Simulation summary

We ran PET-OMAD-S (machine-learned potential) on ordered Mg₀.₇₅Zn₀.₂₅O (P4/nmm, tetragonal) (-2.25% biaxial strain parallel to (001)) and found that its mean lattice thermal conductivity at 300 K is 18.11 W/(m K), its lattice thermal conductivity across the c axis at 300 K is 21.42 W/(m K), its lattice thermal conductivity along the c axis at 300 K is 11.50 W/(m K) and its mean lattice thermal conductivity at 300 K with a single isotope of each element is 19.04 W/(m K).
We ran DFT-PBEsol on ordered Mg₀.₅Zn₀.₅Se (P-4m2, tetragonal) (superlattice, 1/1 stacking) and found that its mean lattice thermal conductivity at 300 K is 12.64 W/(m K), its lattice thermal conductivity across the c axis at 300 K is 13.48 W/(m K), its lattice thermal conductivity along the c axis at 300 K is 10.98 W/(m K) and its mean lattice thermal conductivity at 300 K with a single isotope of each element is 13.26 W/(m K).
When ZnIn₂Te₄ (I-4, tetragonal) is calculated with PET-OMat-S (machine-learned potential), the mean lattice thermal conductivity at 300 K is 2.752 W/(m K), the lattice thermal conductivity across the c axis at 300 K is 2.649 W/(m K), the lattice thermal conductivity along the c axis at 300 K is 2.959 W/(m K) and the mean lattice thermal conductivity at 300 K with a single isotope of each element is 2.782 W/(m K). When it is measured, the thermal conductivity is 2.1 W/(m K) (300 K).
When alpha-PbO2-type SnO2 (Pbcn) is calculated with PET-OMAD-S (machine-learned potential), the mean lattice thermal conductivity at 300 K is 22.17 W/(m K) and the mean lattice thermal conductivity at 300 K with a single isotope of each element is 22.91 W/(m K). Experimentally, SnO2 (P42/mnm) has a thermal conductivity of 30.3 W/(m K) (ceramic, 311 K, 98% SnO2, bulk density 6.62 g/cm3).
When MgTe (Fm-3m, cubic) is calculated with DFT-PBEsol, the mean lattice thermal conductivity at 300 K is 5.641 W/(m K) and the mean lattice thermal conductivity at 300 K with a single isotope of each element is 5.760 W/(m K).
We ran DFT-PBEsol on zinc-blende CdTe (F-43m) and found that its mean lattice thermal conductivity at 300 K is 6.622 W/(m K) and its mean lattice thermal conductivity at 300 K with a single isotope of each element is 6.783 W/(m K). Measurements on it find a thermal conductivity of 0.0628 W/(cm K) (zincblende, approximate).
We ran PET-OMAD-S (machine-learned potential) on CdZn5S6 (Pmm2) and found that its mean lattice thermal conductivity at 300 K is 14.62 W/(m K) and its mean lattice thermal conductivity at 300 K with a single isotope of each element is 15.80 W/(m K).
We ran PET-OMat-S+D3(BJ) (machine-learned potential) on ordered CdS₀.₃₇₅Se₀.₆₂₅ (R3m, rhombohedral) and found that its mean lattice thermal conductivity at 300 K is 4.894 W/(m K), its lattice thermal conductivity across the c axis at 300 K is 5.060 W/(m K), its lattice thermal conductivity along the c axis at 300 K is 4.563 W/(m K) and its mean lattice thermal conductivity at 300 K with a single isotope of each element is 5.004 W/(m K).